Simulation summary

r2SCAN meta-GGA predicts that Zr3RhS (Cmcm) has a volume of 19.6 A^3/atom.

HSE06 hybrid DFT gives triclinic Ag2Al2STe3 (P1) (ordered P1 structure with 42% unlike-atom pairs) a volume of 28.2 A^3/atom.

r2SCAN meta-GGA predicts that monoclinic Ti-Pt-Cu compound TiPtCu2 (P2_1/m) has a volume of 13.6 A^3/atom.

SCAN+rVV10 predicts that orthorhombic Nb-Pt-Pd compound Nb2PtPd3 (Pmm2) has a volume of 15.3 A^3/atom.

r²SCAN+rVV10 gives tetragonal francium copper chloride (Fr2CuCl5) (I4mm) a volume of 32.7 A^3/atom.

r2SCAN meta-GGA predicts that tetragonal calcium hafnium platinum germanide (Ca2HfPt4Ge3) (P-4m2) has a volume of 19.1 A^3/atom.

r2SCAN meta-GGA gives orthorhombic NaSiON (Pna2_1) a volume of 11.7 A^3/atom.

DFT (PBEsol) predicts that trigonal GaAl2AsBi2 (P3m1) has a volume of 28.7 A^3/atom.

DFT (PBEsol) predicts that tetragonal tungsten digermanide (I4/mmm) (-2.4% biaxial strain parallel to (110)) has a volume of 14.3 A^3/atom.

r2SCAN meta-GGA predicts that tetragonal lithium tantalum iridium antimonide (LiTa3Ir4Sb4) (I-42m) has a volume of 19.8 A^3/atom.

BLYP predicts that dimorphite (tetraarsenic trisulfide) (remark: it relaxed far from the starting structure) has a volume of 118.4 A^3/atom. Measurements on it find a volume of 26.08 Å³/atom (diffraction).

OFR2 gives NiAs-type scandium monotelluride (P6_3/mmc) a volume of 25.0 A^3/atom.

r²SCAN+rVV10 predicts that CsKCd2P2 (P-3m1) has a volume of 29.5 A^3/atom.

r²SCAN+rVV10 gives monoclinic sodium lead neptunium sulfide (Na2Pb3NpS6) (C2/m) a volume of 24.5 A^3/atom.

r²SCAN+rVV10 gives Cs2RbUS4 (P2/m) a volume of 33.0 A^3/atom.

r2SCAN meta-GGA predicts that orthorhombic mercury cadmium telluride (HgCdTe2) (Pbam) has a volume of 35.1 A^3/atom.

r2SCAN meta-GGA gives orthorhombic Sc-Fe-In compound ScFeIn2 (Cmcm) a volume of 20.0 A^3/atom.

r2SCAN meta-GGA predicts that tetragonal CaAl2SiS6 (P4/ncc) has a volume of 23.4 A^3/atom.

r²SCAN+rVV10 gives tetragonal rubidium calcium fluoride (Rb3Ca2F7) (I4/mmm) a volume of 18.4 A^3/atom.

DFT (PBEsol) predicts that hexagonal barium nickel arsenide (BaNiAs) (P-6m2) has a volume of 23.1 A^3/atom.

r2SCAN meta-GGA gives monoclinic palladium gold selenide (Pd4AuSe) (C2/c) a volume of 16.7 A^3/atom.

MACE-MPA-0 (machine-learned potential) predicts that tetragonal Pt-Ni-Ga compound Pt2NiGa (P4/mmm) has a volume of 14.0 A^3/atom.

r2SCAN meta-GGA predicts that GaAlSn (F-43m) has a volume of 23.1 A^3/atom.

r2SCAN meta-GGA gives orthorhombic Ir-Cu-Al compound IrCuAl2 (Cmme) a volume of 13.3 A^3/atom.

HSE06 hybrid DFT gives tetragonal potassium palladium silver oxide (K5PdAgO2) (P4/mmm) (uniaxially strained by +1% along [001]) a volume of 29.8 A^3/atom.

B3LYP predicts that tetragonal barium zinc nitride (Ba2ZnN2) (I4/mmm) has a volume of 23.4 A^3/atom. In experiments on it, the volume is 22.51 Å³/atom (diffraction).

r²SCAN+rVV10 predicts that orthorhombic magnesium thioindate (Pnma) has a volume of 22.2 A^3/atom. Experiment gives MgIn2S4 (Fd-3m) a volume of 21.80 Å³/atom (diffraction).

HSE06 hybrid DFT predicts that tetragonal Li2HgSiSe4 (I-42m) has a volume of 24.0 A^3/atom.

MACE-MPA-0 (machine-learned potential) predicts that MnCu2Al Heusler alloy has a volume of 13.1 A^3/atom. In the lab, it shows a volume of 13.17 Å³/atom (diffraction).

r2SCAN meta-GGA predicts that Zr3Pd3Sb4 (I-43d) has a volume of 20.9 A^3/atom.

r²SCAN+U+rVV10 gives monoclinic K2WBr4Cl2 (C2/m) a volume of 29.1 A^3/atom.

r²SCAN+rVV10 gives orthorhombic cesium lithium praseodymium sulfide (CsLiPr2S4) (Cmcm) a volume of 27.1 A^3/atom.